r2SCAN+U run on orthorhombic K3Co2Cl2F5 [Imm2] finished: nearest neighbours (Co–F) = 2.01 Å, nearest neighbours (Co–Cl) = 2.41 Å, nearest neighbours (K–F) = 2.83 Å
HSE06 run on monoclinic Sc3Cu4Si4 [C2/m] finished: density of states within about 0.4 eV of the Fermi level = 0.180 states/eV per atom
HSE06 run on triclinic Bi2V3(PO4)6 [P1] finished: sizes of the largest moments within atomic spheres (V) = 0.80 μB
r²SCAN run on triclinic Zn2GaV3O11 [P-1] finished: energy above hull = 2 meV/atom, cohesive energy = 5.28 eV/atom, density = 4.31 g/cm³
r²SCAN run on Ce2CoTiS5 [Cmc21] finished: other spins edge below the valence band top = 0.04 eV, other spins edge above the conduction band bottom = 0.17 eV
r²SCAN run on tetragonal Ag6TaNbS8 [P-4m2] finished: hole mass (harmonic mean over directions) = 0.776 m_e
r²SCAN run on trigonal Sc3Au2In [P-3m1] finished: volume = 20.2 Å³/atom
LAK run on monoclinic SrHg2InBi [C2/m], (010)-plane biaxial strain: +2%, cell clamped out of plane finished: calculated band gap = 0.00 eV
Boltzmann equation in the hybrid HSE06 run on Rb2Pb4O7 [P-1], temperature: 300 finished: mean lattice thermal conductivity at 300 K by the Boltzmann equation in HSE06 = 1.59 W/(m K), lattice thermal conductivity in its worst direction at 300 K by the Boltzmann equation in HSE06 = 0.84 W/(m K), ratio of the best direction's lattice thermal conductivity to the worst's at 300 K by the Boltzmann equation in HSE06 = 3.45, mean width of the phonons, as a share of their frequency, at 300 K by the Boltzmann equation in HSE06 = 3.23 %, share of the lattice thermal conductivity that is tunnelling between modes at 300 K by the Boltzmann equation in HSE06 = 17.87 %
HSE06 run on trigonal BaCu2SnS4 [P3_121] finished: calculated least direct gap = 1.61 eV, calculated band gap with spin-orbit coupling = 1.60 eV [measured: band gap = 1.96 eV (powder, 295 K, diffuse reflectance), band gap = 1.88 eV (UV-vis diffuse reflectance)]
HSE06 + SOC run on AlxGa1−xN (x = 0.75)–AlN heterointerface on Al0.75Ga0.25N(0001) finished: electron barrier from the first layer into the second = 0.458 eV, calculated first layer's gap = 4.920 eV, calculated second layer's gap = 5.496 eV
HSE06 run on Ba2Cu4Te4O11Cl4 [P-1] finished: sizes of the largest moments within atomic spheres (Cu) = 0.76 μB